Calculated properties

D022 Al3V | r²SCAN | mean linear thermal expansion (1000 K) 10.9 ppm/K | mean linear thermal expansion (1300 K) 11.0 ppm/K
B20 RuGe (P213) | r²SCAN | mean linear thermal expansion (100 K) 4.3 ppm/K | mean linear thermal expansion (200 K) 6.4 ppm/K | mean linear thermal expansion (300 K) 6.9 ppm/K | mean linear thermal expansion (400 K) 7.2 ppm/K | mean linear thermal expansion (500 K) 7.3 ppm/K | mean linear thermal expansion (700 K) 7.4 ppm/K
TaTiO4 (I41md) | r2SCAN+U | mean linear thermal expansion (200 K) 2.2 ppm/K | mean linear thermal expansion (300 K) 3.4 ppm/K | mean linear thermal expansion (400 K) 4.0 ppm/K | mean linear thermal expansion (500 K) 4.3 ppm/K | mean linear thermal expansion (700 K) 4.7 ppm/K | mean linear thermal expansion (1000 K) 4.9 ppm/K
eta′-Sn5Cu6 | r²SCAN | mean linear thermal expansion (100 K) 14.1 ppm/K | mean linear thermal expansion (200 K) 17.4 ppm/K | mean linear thermal expansion (300 K) 18.1 ppm/K | mean linear thermal expansion (400 K) 18.4 ppm/K | mean linear thermal expansion (500 K) 18.6 ppm/K | mean linear thermal expansion (700 K) 18.7 ppm/K; vs experiment: linear thermal expansion coefficient 16.3 10⁻⁶/K (polycrystal, 293 K, push-rod dilatometry from -50 to 200 C)
BaAu2O4 (I41/a) | r²SCAN | mean linear thermal expansion (1000 K) 9.3 ppm/K | mean linear thermal expansion (1300 K) 9.3 ppm/K